Computed values

monoclinic IrSnTe₄ (space group P2/m)
functional: DFT-LDA
remark: doubtful: it includes the strain energy of another functional's geometry
enthalpy of formation: -0.2 eV/atom

Bi2MgMnS4Br2 (space group C2/m)
functional: r2SCAN meta-GGA
energy above hull (E_hull): 0.0 meV atom⁻¹
cohesive energy per atom: 3.36 eV/atom
mass per unit volume: 5.45 g/cm^3
formation energy with SOC: -0.905 eV/atom

monoclinic Ta₂MoTe₆ (space group C2/m)
functional: r2SCAN+D4
interlayer sliding barrier: 1.99 meV/Å²
barrier height for layer gliding (at the higher-barrier gap where there are two): 1.99 meV/Å²

tetragonal ScPd₅Al₄ (space group P4/mmm)
functional: DFT (PBEsol)
atomic volume: 15 Å3/atom

trigonal YH₂Br (space group P3̄m1), for T = 600 K
functional: r2SCAN+rVV10
κ-weighted median phonon group velocity for transport along the least conductive direction: 2.3 km s⁻¹
median τ of heat-carrying phonons along the direction of lowest κ: 41 ps

Al4SnTe7 (space group Pmn21)
functional: r2SCAN+rVV10
G: 13.3 GPa
Young's modulus: 33.0 GPa
Poisson's ratio: 0.24
mass per unit volume: 4.57 g/cm^3
bulk modulus under hydrostatic loading: 21.4 GPa
universal anisotropy index A^U: 0.57

ZrNb2Mn (space group P4/mmm)
functional: MACE-MPA-0 (machine-learned potential)
atomic volume: 18 Å3/atom

α-LiFePO₄
functional: rev-vdW-DF2
spin magnetic moment μS on the iron atom: 3.29 μB
experiment: ordered moment 3.93 μB (olivine, single crystal, for Fe, 10 K, single-crystal neutron diffraction)

orthorhombic TlHg₂MoF₆ (space group Immm)
functional: r2SCAN+U
electron mass parallel to the a-axis: 7.0 m_0
effective electron mass in the c direction: 12 m_0
me*[010]: 22 m_0

tetragonal FePd₂Cu (space group P4/mmm)
functional: rev-vdW-DF2
atomic volume: 13 Å3/atom

rhombohedral Cu₂Ti₃Sb(PO₄)₆ (space group R3)
functional: r2SCAN+U
net μ_spin (SOC): 1.00 μB per formula unit

hexagonal YZnSn (space group P6₃/mmc), mobile electrons
functional: HSE06 + SOC
S at carrier concentration 1e+18 cm⁻³ and T = 900 K: -26 μV/K
S at carrier concentration 1e+19 cm⁻³ and T = 900 K: -26 μV/K
S at carrier concentration 1e+20 cm⁻³ and T = 900 K: -26 μV/K
S at carrier concentration 1e+21 cm⁻³ and T = 900 K: -27 μV/K

monoclinic CoPSe (space group P2₁/c), mobile electrons
functional: r2SCAN + SOC
remark: The undoped crystal's own electrons and holes change the coefficient by 10 μV/K or more up to 10¹⁸ per cm³ at 300 K, up to 10¹⁹ at 600 K and up to 10²⁰ at 900 K, and the second set's often at heavier doping and lower temperature too. Those values, of which some even have their sign reversed, hang on the gap, and on giving electrons and holes the same relaxation time. r2SCAN usually makes a gap too narrow. HSE06 gives these bands a gap of 0.92 eV
S at carrier concentration 1e+18 cm⁻³ and T = 300 K: -513 μV/K
S at carrier concentration 1e+19 cm⁻³ and T = 300 K: -381 μV/K
S at carrier concentration 1e+20 cm⁻³ and T = 300 K: -196 μV/K
S at carrier concentration 1e+21 cm⁻³ and T = 300 K: -64 μV/K

Ga4SnO7 (space group Pmn21), interstitial Ga, in the growth that favours it most
functional: r2SCAN with HSE06 band edges
remark: further charges may be stable
defect formation energy at the valence band maximum (q = +3): -4.08 eV
defect formation energy at the valence band maximum (q = +2): -2.67 eV

film of TeO₂(110) on CaMoO₄(112)
functional: r2SCAN+rVV10
ideal work of separation: 0.69 J/m^2
d_min (film–substrate): 2.28 angstrom
potential step due to the interface dipole: -1.40 eV

orthorhombic Ba₂Zn₂Bi₃ (space group Cmcm)
functional: r2SCAN+rVV10
unscreened Drude plasma energy: 3.06 eV
smallest principal Drude plasma energy ħω_p: 0.73 eV
lowest plasmon excitation energy: 11.27 eV
solar energy absorption of an opaque layer: 50 %
visible transmittance T_vis at a film thickness of 10 nm: 23 %
energy width ΔE of the hyperbolic window: 0.22 eV